Within DFT-HSE06, Ba2MgSeO6 (Fm-3m) (remark: without LO-TO splitting) is found to have a highest-frequency Γ mode without LO–TO splitting of 704 1/cm. MgNbNi2 (P4/mmm) was studied in AM05 (remark: without LO-TO splitting), where its highest-frequency Γ mode without LO–TO splitting equals 289 1/cm. Within rVV10, rhombohedral Sb4Se3 (R-3m) (uniaxially strained by +1% along [1-100]) (remark: without LO-TO splitting) is found to have a highest-frequency Γ mode without LO–TO splitting of 180 1/cm. monoclinic Ti3SrBa2O9 (Cm) was studied in rigid-ion Morse (force field) (remark: doubtful; without LO-TO splitting), where its highest-frequency Γ mode without LO–TO splitting equals 695 1/cm. orthorhombic Ho2SrS4 (Pnma) was studied in DFT-r2SCAN (remark: without LO-TO splitting), where its highest-frequency Γ mode without LO–TO splitting equals 349 1/cm. orthorhombic ordered SnSe1.5S0.5 (Fmm2) was studied in DFT-PBEsol (remark: without LO-TO splitting), where its highest-frequency Γ mode without LO–TO splitting equals 338 1/cm. Within r2SCAN+rVV10, C12H12CdCl2N2O2 (P-1) (remark: without LO-TO splitting) is found to have a highest-frequency Γ mode without LO–TO splitting of 3201 1/cm. Within DFT-PBEsol, Ga5Sc3N8 (P3m1) (remark: without LO-TO splitting) is found to have a highest-frequency Γ mode without LO–TO splitting of 716 1/cm. Ga4AlSb5 (R3m) was studied in PET-MAD-S 1.6+D3(BJ) (machine-learned potential) (remark: without LO-TO splitting), where its highest-frequency Γ mode without LO–TO splitting equals 326 1/cm. Within DFT-HSE06, rock-salt zirconium mononitride ([001]–[110] shear strain: +4.5%) (remark: without LO-TO splitting) is found to have a highest-frequency Γ mode without LO–TO splitting of 512 1/cm. Within PBE0, fergusonite yttrium tantalate (C2/c) (uniaxially strained by +2% along [100]) (remark: without LO-TO splitting) is found to have a highest-frequency Γ mode without LO–TO splitting of 825 1/cm. Measurements on unstrained YTaO4 (C2/c) find a highest zone-centre phonon of 825 cm⁻¹ (powder, Raman at room temperature). Within DFT-HSE06, Ba2CrSbO6 (Fm-3m) (remark: without LO-TO splitting) is found to have a highest-frequency Γ mode without LO–TO splitting of 764 1/cm. Within DFT-PBEsol, Hf3BN2 (Immm) (-2.25% biaxial strain in the (001) plane) (remark: without LO-TO splitting) is found to have a highest-frequency Γ mode without LO–TO splitting of 715 1/cm. Within DFT-r2SCAN, orthorhombic ZnSbF7 (Imma) (remark: without LO-TO splitting) is found to have a highest-frequency Γ mode without LO–TO splitting of 710 1/cm. tetragonal ordered Mg0.5Cd0.5SiP2 (I-4) was studied in PET-MAD-S 1.6 (machine-learned potential) (remark: without LO-TO splitting), where its highest-frequency Γ mode without LO–TO splitting equals 469 1/cm. Within SevenNet-0 (machine-learned potential), SrPd2SiP (I4mm) (remark: without LO-TO splitting) is found to have a highest-frequency Γ mode without LO–TO splitting of 352 1/cm.